r²SCANh run on spinel zinc cobaltite finished: maximum phonon frequency at Γ with the non-analytical term correction = 748 cm⁻¹
r2SCAN run on orthorhombic Ru6VTa5 in Immm, no. 71 finished: magnitude of m_s(V) with SOC = 1.31 μ_B
r2SCAN run on Ti4Rh3Zn in P4/mmm finished: Im ε_inter at ħω = 0.5 eV = 57, Im ε_inter at ħω = 0.75 eV = 49, Im ε_inter at ħω = 1 eV = 36, Im ε_inter at ħω = 1.25 eV = 33, Im ε_inter at ħω = 1.5 eV = 29, Im ε_inter at ħω = 2 eV = 19
HSE06 run on tetragonal InGe in P4/mmm, no. 123 finished: atomic volume = 22.4 Å³ per atom
LDA run on rhombohedral vanadium diboride (VB2) in R-3m, no. 166 finished: DOS near E_F (about ±0.2 eV) = 0.200 states/eV per atom
HSE06 + SOC run on orthorhombic Ba5P4 in Cmce, no. 64 finished: ratio of electrical conductivity to relaxation time at 900 K without doping = 0.0010 ×10¹⁸ per Ω m s
r2SCAN run on tetragonal Pd3MgCa2Sb4 in P-4m2, no. 115 finished: free-carrier plasma frequency = 3.34 eV, rms electron group velocity at E_F = 5.10 ×10⁵ m/s, figure of merit ρ_0λ = 24.1 ×10⁻¹⁶ Ω m², ħω_p,min = 1.92 eV, maximum plasma frequency = 3.86 eV, product of resistivity and electron mean free path along the most favourable axis = 18.5 ×10⁻¹⁶ Ω m²
r2SCAN run on tetragonal Ga2AuIrCa in P4/nmm, no. 129 finished: number of 4p electrons per gallium atom in filled states = 2.4, centre of gravity of the occupied Ga 4p states with respect to the Fermi energy = -3.42 eV
r2SCAN run on trigonal Ta6CN2 in P-31m, no. 162 finished: atomic volume = 13.4 Å³ per atom
r2SCAN run on orthorhombic Nb2HgO6 in Pbcn, no. 60 finished: ΔG_OH* = 2.20 eV, η_OER = 1.29 V, free energy change from *OH to *O = 2.52 eV, abs(ΔG_O* − ΔG_OH* − 1.6 eV) = 0.92 eV
r2SCAN run on orthorhombic Zn6Au5Mn in Immm, no. 71 finished: Mn 3d partial density of states at the Fermi level per eV per Mn atom = 0.50, Au 5d partial density of states at the Fermi level per eV per Au atom = 0.061, Zn 3d partial density of states at the Fermi level per eV per Zn atom = 0.005
HSE06 run on niobium trisulfide-I, H(i) finished: (1-/1+) thermodynamic transition level below the conduction band edge = 0.66 eV
r2SCAN run on monoclinic TiAg2SrF8 in P2/m, no. 10 finished: √⟨u²⟩ per Cartesian component for Ag at 298 K = 0.155 angstrom, √⟨u²⟩ per Cartesian component for Sr at 298 K = 0.133 angstrom, √⟨u²⟩ per Cartesian component for Ti at 298 K = 0.109 angstrom, √⟨u²⟩ per Cartesian component for F at 298 K = 0.151 angstrom
r2SCAN run on monoclinic CoCe2Ge in P21/m, no. 11 finished: mean Bader charge on cerium atoms = 0.99 e, mean Bader charge on cobalt atoms = -0.76 e, mean Bader charge on germanium atoms = -1.21 e
r²SCAN+rVV10 shifted to the HSE06 gap run on monoclinic LuKGeS3 in P21/m, no. 11 finished: refractive index extrapolated to infinite wavelength = 2.50, high-frequency dielectric constant ε_∞ = 6.23, n at 589 nm = 2.79, birefringence Δn at long wavelengths = 0.466, refractive-index anisotropy at 589 nm = 0.919, energy at which direct absorption first reaches 1 per micrometre = 1.88 eV
r2SCAN run on tetragonal Co2LaSiP in I4mm, no. 107 finished: L* = 70, a* (CIELAB colour) = 5, b* (CIELAB color) = 2, CIE 1976 a,b chroma = 5
r2SCAN run on orthorhombic LuGdO3 in Pnma, no. 62 finished: bulk modulus = 160 GPa
r²SCAN+rVV10 run on HfTiMnNiSi2 in P31m, (21-30) surface finished: surface energy γ = 2.53 J m⁻²
r²SCAN with HSE06's shift run on Ge0.44Sb0.14Te0.13Se0.29 glass (remark: a learned potential made the glass; this method failed a lab check: Tauc gap, between like materials) finished: theoretical optical band gap (Tauc) = 0.573 eV
PBEsol run on V5B2Ge in I4/mcm, neutral V vacancy (14-fold site), 32-atom cell, from the pure elements finished: defect formation energy = 3.66 eV
PBEsol run on hexagonal NaBrF2 in P63/mmc, no. 194, same cell size and shape as NaClF2 finished: lowest optical phonon frequency at Γ (imaginary shown as negative) = -51.03 cm⁻¹, orientationally averaged electronic relative permittivity ε_r,∞ = 2.529, static refractive index n(0) averaged over directions = 1.590
r2SCAN run on tetragonal Ir4Y2Ge3Si in P-4m2, no. 115 finished: bulk modulus = 180 GPa
r²SCAN+rVV10 run on orthorhombic RuTl2BrCl5 in Fmm2, no. 42 finished: effective electron mass in the a direction = 4.5 m0, c-axis electron effective mass = 4.8 m0, m_e*[010] = 7.8 m0
r²SCAN+rVV10 run on TlCdClF2 in P4mm finished: bulk/shear modulus ratio = 3.49, compressional wave velocity = 3.30 km/s, v_t = 1.50 km/s, Debye velocity = 1.70 km/s, θ_D = 184 K, amorphous limit of the lattice thermal conductivity = 0.47 W m-1 K-1
r2SCAN run on rhombohedral Zr6CO in R32, no. 155 finished: carbon electric field gradient (V_zz) = -0.18 ×10²¹ V/m², EFG asymmetry (C) = 0.00, oxygen electric field gradient (V_zz) = -0.20 ×10²¹ V/m², EFG asymmetry (O) = 0.00, size of the O NMR quadrupolar coupling C_Q = 0.125 MHz, highest NQR transition frequency for O = 0.037 MHz
r2SCAN run on orthorhombic Sc2Se in Pnma, no. 62, (1 0 0) face, 7.2-Å-thick slab finished: theoretical energy gap = 0.00 eV
LDA+SOC run on PtNi in R-3m, -1% biaxial strain in the (11-20) plane finished: DOS near E_F (about ±0.2 eV) = 1.638 states/eV per atom, largest local magnetic moment (spin contribution) = 0.670 μ_B, maximum absolute local orbital moment = 0.061 μ_B; vs experimental value: unstrained Ni0.5Pt0.5 (alloy, Fm-3m): ordered moment = 0.28 μB (for Ni, magnetic diffuse neutron scattering)
r2SCAN run on tetragonal OsLi4O5 in I4/m, no. 87 finished: electron effective mass m* = 4.40 m0
r2SCAN run on tetragonal Al2Zr9Hf in P4/mmm, no. 123 (remark: metallic, and in good metals electrons carry most of the heat) finished: bulk/shear modulus ratio = 1.99, compressional wave velocity = 4.92 km/s, v_t = 2.70 km/s, Debye velocity = 3.01 km/s, θ_D = 321 K, amorphous limit of the lattice thermal conductivity = 0.74 W m-1 K-1
MACE-MPA-0 (machine-learned potential) run on orthorhombic VMo3 in Cmcm, no. 63 finished: atomic volume = 15.2 Å³ per atom
r2SCAN run on orthorhombic Hf3P2 in Pnma, no. 62 finished: D(E_F) with spin-orbit interaction = 0.42 per eV per atom, cohesive energy including spin-orbit coupling = 6.23 eV atom⁻¹
r2SCAN run on Zr0.53P0.15N0.32 glass (remark: a learned potential made the glass) finished: mass density ρ_m = 5.992 g/cc, CN_avg = 9.170, avg. bond length = 2.768 angstrom, formation energy = -1.401 eV atom⁻¹